Simulation summary

[DFT (r2SCAN)] Co4 Fe1 Zr1 (F-43m, #216), -3.6% biaxial strain in the (001) plane: density of states within about 0.2 eV of the Fermi level = 0.765 states/eV per atom, spin polarisation near the Fermi level = -47.23 %, largest spin moment on one atom = 3.084 μB, orbital moment of the most magnetic element = 0.068 μB, energy relative to the unstrained cell = 21.75 meV/atom, mean in-plane stress, positive in tension = -8.294 GPa
[hybrid DFT (HSE06)] Rb3NaCe3Se8 (R-3m): calculated least direct gap = 1.62 eV, calculated band gap with spin-orbit coupling = 1.47 eV, calculated least direct gap with spin-orbit coupling = 1.51 eV
[hybrid DFT (HSE06)] Ga2 Mg3 S6 (R3, #146): calculated band gap = 3.25 eV
[DFT (r2SCAN)] Cr1 Dy4 Ga12 (Im-3m, #229): unscreened plasma energy of free electrons = 4.05 eV, lowest plasmon = 14.38 eV, plasmonic quality −ε1/ε2 at 633 nm = 0.24, sunlight absorbed by an opaque piece = 34 %, daylight through a 10 nm film = 18 %, mean interband ε2 from 800 to 2500 nm = 56
[hybrid DFT (HSE06)] Mg1 S3 Te2 Zn4 (Imm2, #44), on the lattice of CdZn4S3Te2: lowest optical phonon at the zone centre (negative if imaginary) = 43.18 cm⁻¹
[r2SCAN+rVV10] Cl9 Nb2 S4 Tl5 (Immm, #71): gap slope with pressure = -99.4 meV/GPa, calculated gap slope with log volume = 2.54 eV, calculated least direct gap slope with log volume = 2.49 eV, hydrostatic bulk modulus = 25.5 GPa
[r2SCAN with spin–orbit coupling] Co3 Pt1 (Cmmm, #65): magnetic anisotropy constant = 3.03 MJ/m³, magnetic anisotropy energy = 0.31 meV per magnetic atom, magnetic anisotropy field = 5.2 T, magnetic hardness parameter = 1.33, bound on the energy product = 432 kJ/m³, spin magnetisation = 1.47 T [measured: Co3 Pt1 (hexagonal, P63/mmc): saturation magnetisation = 1.4 T; Co3 Pt1 (phase not stated): magnetic anisotropy constant = 2 MJ/m³ (chemically ordered)]
[r2SCAN+rVV10] Br6 Cs2 Cu1 Pu1 (C2/m, #12): hole mass (along c) = 7.3 m_e
[r2SCAN+rVV10] I1 Pa2 Se4 (Ima2, #46): magnetic moment = 0.14 μB/atom
[hybrid DFT (HSE06)] La3Al5O12 garnet: calculated least direct gap = 5.20 eV, calculated band gap with spin-orbit coupling = 5.20 eV
[DFT (r2SCAN)] Ag5 F6 Li1 (C2/m, #12): mean Bader basin volume (Li) = 3.0 Å³, mean Bader basin volume (Ag) = 16.9 Å³, mean Bader basin volume (F) = 12.0 Å³
[DFT (r2SCAN)] Bi1 Cr1 Ga1 O6 (P4_2nm, #102): rms displacement at 298 K (Bi, c) = 0.052 Å, rms displacement at 298 K (Bi, perpendicular to c) = 0.062 Å, rms displacement at 298 K (Ga, c) = 0.057 Å, rms displacement at 298 K (Ga, perpendicular to c) = 0.068 Å, rms displacement at 298 K (Cr, c) = 0.053 Å, rms displacement at 298 K (Cr, perpendicular to c) = 0.061 Å
[DFT (r2SCAN)] Al1 Au2 Ga1 Sr1 (P4/nmm, #129): interband ε2 (3 eV) = 4.7, interband ε2 (5 eV) = 6.1
[r2SCAN with HSE06 band edges] CoSi2 on BeTe(110) (remark: this method failed a lab check: a barrier's change between two contacts on one III–V crystal; this method failed a lab check: a barrier's change between two nitrides or other such compounds on Si or Ge): electron barrier = 1.74 eV, hole barrier = 0.665 eV
[DFT (r2SCAN)] Al1 Ba2 O6 Ta1 (Fm-3m, #225): bulk modulus = 178 GPa
[DD-RSH-CAM with spin-orbit coupling] Cd1 In1 Li1 Se4 Sr1 (I-4, #82): calculated band gap = 2.89 eV
[r2SCAN+rVV10] Ge1 In1 S3 (P-31m, #162): bulk over shear modulus = 1.84, longitudinal sound speed = 3.81 km/s, transverse sound speed = 2.14 km/s, mean sound speed = 2.38 km/s, Debye temperature = 251 K, minimum lattice thermal conductivity = 0.56 W/(m K)
[DFT (r2SCAN)] Ba1 Ca4 Cu2 N4 (P4/ncc, #130), at 600 K: median free path (heat carriers) = 12 nm, median speed (heat carriers) = 2.4 km/s, median lifetime (heat carriers) = 5.3 ps
[DFT (r2SCAN)] BaZn2GaSn (I4mm): states at the Fermi level per eV per atom of its element (Ba 5d) = 0.37, states at the Fermi level per eV per atom of its element (Zn 3d) = 0.012, states at the Fermi level per eV per atom of its element (Ga 4s) = 0.037, states at the Fermi level per eV per atom of its element (Ga 4p) = 0.47, states at the Fermi level per eV per atom of its element (Sn 5s) = 0.026, states at the Fermi level per eV per atom of its element (Sn 5p) = 0.48
[DFT (r2SCAN)] La3MgAg (Cmcm): states at the Fermi level per eV per atom of its element (La 5d) = 1.21, states at the Fermi level per eV per atom of its element (La 4f) = 0.10, states at the Fermi level per eV per atom of its element (Ag 4d) = 0.094
[hybrid DFT (HSE06)] MoO3-II (P21/m), +1.5% uniaxial strain along [001], other dimensions held: calculated smallest direct gap = 4.258 eV [measured: MoO3 (orthorhombic alpha-MoO3, Pnma): smallest direct gap = 3.2 eV (nanostructure, diffuse reflectance spectroscopy)]
[TASK] Pt2 S1 Se7 Sn2 (Cm, #8): hole mass (harmonic mean over directions) = 0.490 m_e
[WC] Mg1 Pb2 Se1 Te2 (Immm, #71): hole mass (harmonic mean over directions) = 0.197 m_e
[vdW-DF2] Ba1 Ca1 O6 Ra1 W1 (F-43m, #216): calculated band gap = 2.69 eV